According to DFT-r2SCAN, MnIr2Se4 (Fd-3m) has a V/N of 21.1 Å^3/atom.

According to r2SCAN+U, TlW(PO4)2 (No. 2) has a ΔEf of -2.21 eV per atom.

According to DFT-r2SCAN, V2FePt (No. 123) has a total magnetic moment per atom of 0.00 μB per atom.

At the DFT-r2SCAN level, MgAg8Sn2 (No. 71) shows an Ag 4d electron count per atom (filled states) of 9.8, a centre of gravity of the occupied Ag 4d states with respect to the Fermi energy of -5.04 eV, a Sn 5s electron count per atom (filled states) of 1.7, a centre of gravity of the occupied Sn 5s states with respect to the Fermi energy of -7.19 eV, a Sn 5p electron count per atom (filled states) of 3.0 and a centre of gravity of the occupied Sn 5p states with respect to the Fermi energy of -3.05 eV.

According to r2SCAN with HSE06 band edges, F on O's site in SrTiSiO5 (C2/c) (site 4e at 0 0.06 0.25) (remark: further charges may be stable; Its formation energy is below zero at every Fermi level, so either the crystal takes up this defect in bulk, or a competing phase that would limit it isn't listed) has a number of unpaired electrons in the +1 charge state of 0.00 and a number of unpaired electrons in the 0 charge state of 1.

At the r2SCAN+rVV10 level, a film of cubic niobium carbide (100) on α-Li2O(111) (remark: this method failed a lab check: work of separation) shows a W_sep of 0.60 J/m^2.

According to DFT-r2SCAN, HfNbNi14 (No. 123) has a DOS at EF with SOC of 0.70 per eV per atom and a cohesion energy calculated with SO coupling of 4.91 eV per atom.

According to r2SCAN+rVV10, Sn6TeSe3S2 (No. 12) has a Vzz at the Te nucleus of 13.2 ×10²¹ V/m², an EFG asymmetry parameter η at the Te site of 0.70, a Vzz at the S nucleus of 3.56 ×10²¹ V/m², an EFG asymmetry parameter η at the S site of 0.25, an absolute value of eQV_zz/h at the sulfur nucleus of 5.98 MHz and a highest-frequency S NQR line of 3.02 MHz.

According to r2SCAN+rVV10, C12H8O4N2 (No. 2) has a shortest H–O distance of 1.02 Å, a shortest C–H distance of 1.08 Å, a shortest C–O distance of 1.24 Å, a shortest C–N distance of 1.33 Å and a shortest C–C distance of 1.38 Å.

According to DFT-r2SCAN, a 2D sheet of HfSn2Se6 (No. 148) (2-layer) has an E_vac − E_CBM of 5.71 eV.

At the r2SCAN+rVV10 level, a film of hexagonal rhenium(0001) on rhombohedral KNdTe2(0001) (remark: this method failed a lab check: work of separation) shows a W_sep of 0.401 J/m^2.

According to r2SCAN+rVV10, CsLiBa2I6 (No. 146) has a ΔEf of -1.79 eV per atom.

At the DFT-r2SCAN level, Hf26Ta4Mo2C19N13 (No. 123) shows a ΔEf of -1.35 eV per atom.

According to DFT-r2SCAN, Y2ScPdO (No. 123) has an absorption cross section per particle volume (C_abs/V) for a small sphere immersed in water, 400 to 700 nm of 22 μm²/μm³ and an absorption cross section per particle volume (C_abs/V) for a small sphere immersed in water, 700 to 1350 nm of 8.9 μm²/μm³.

At the r2SCAN+rVV10 level, a-Te50Si30Se20 (remark: a learned potential made the glass) shows an electronic dielectric constant εel of 7.89 and a static relative permittivity of 11.1.

At the evGW0@r2SCAN level, CSe2 (Pnma) shows a calculated energy gap of 4.16 eV.

According to r2SCAN+U+rVV10, a (0001) slab of MnV3Cl8 (No. 164) has a specific surface energy of 0.12 J/m^2.

At the LAK level, CaAu2GeS4 (I222) (remark: doubtful: it includes the strain energy of another functional's geometry) shows a ΔEf of -0.85 eV per atom.

According to r2SCAN+rVV10 with HSE06 band edges, Zn4TeSe3 (No. 215) has a p-type doping limit above the VBM of -0.36 eV and an n-type Fermi-level limit below the conduction band edge of -0.09 eV.

According to r2SCAN+rVV10 with HSE06 band edges, Mg vacancy in CaMg2Bi2 (P-3m1) (in the growth that favours it most) has a formation energy in the 0 charge state with the Fermi level at the valence band maximum of 1.49 eV, a formation energy in the -1 charge state with the Fermi level at the valence band maximum of 1.51 eV and a formation energy in the -2 charge state with the Fermi level at the valence band maximum of 1.57 eV.

According to DFT-r2SCAN, MgAg4Zn4 (I4/mmm) has a Vzz at the Zn nucleus of -0.97 ×10²¹ V/m², an EFG asymmetry parameter η at the Zn site of 0.33, an absolute value of eQV_zz/h at the zinc nucleus of 2.87 MHz and a highest-frequency Zn NQR line of 0.844 MHz.

According to RS-DDH, CdHgS2 (I-42d) (+0.5% biaxial strain in the (100) plane) has a calculated energy gap of 1.12 eV.

At the DFT-PBEsol level, Cu2In (No. 63) shows a V/N of 14.7 Å^3/atom.

At the DFT-r2SCAN level, CaTi2O2(PO4)2 (No. 43) shows a r2SCAN band gap without spin-orbit coupling of 3.06 eV.

At the DFT-r2SCAN level, Y2CrNiSi2C (No. 8) shows a site-projected magnetic moment of Cr of 1.22 μB, a site-projected magnetic moment of Ni of -0.08 μB and a site-projected magnetic moment of C of -0.11 μB.

At the DFT-r2SCAN level, a (100) slab of Ag2GeS2Se (No. 36) (t_film = 17.7 Å) shows an E_vac − E_CBM of 4.48 eV.

According to DFT-r2SCAN, CaFe2C2 (No. 70) has an elastic stiffness C11 of 290 GPa, an elastic stiffness C12 of 147 GPa, an elastic stiffness C13 of 182 GPa, an elastic stiffness C22 of 382 GPa, an elastic stiffness C23 of 110 GPa and an elastic stiffness C33 of 330 GPa.

According to DFT-r2SCAN, Ca2Zn17 (No. 166) has a CIELAB lightness L* of 86, an a* value of -1, a CIELAB b* of -2 and a C*ab of 2.

At the SevenNet-0+D3(BJ) (machine-learned potential) level, Rb2AuBr (R-3m) (remark: doubtful: it relaxed to a cell whose proportions differ from the given one's by over 8%) shows a V/N of 41.3 Å^3/atom.

At the r2SCAN+U+rVV10 level, Ba2CrCl6 (No. 14) shows a total magnetic moment per atom of 0.44 μB per atom.

In experiments on SrGa2Si2O8 (C2/c), the volume is 13.97 Å³/atom (diffraction). At the DFT-r2SCAN level, paracelsian-type SrGa2Si2O8 shows a V/N of 13.8 Å^3/atom.

At the rVV10 level, C3H9ClSn (P21/m) shows a V/N of 11.4 Å^3/atom.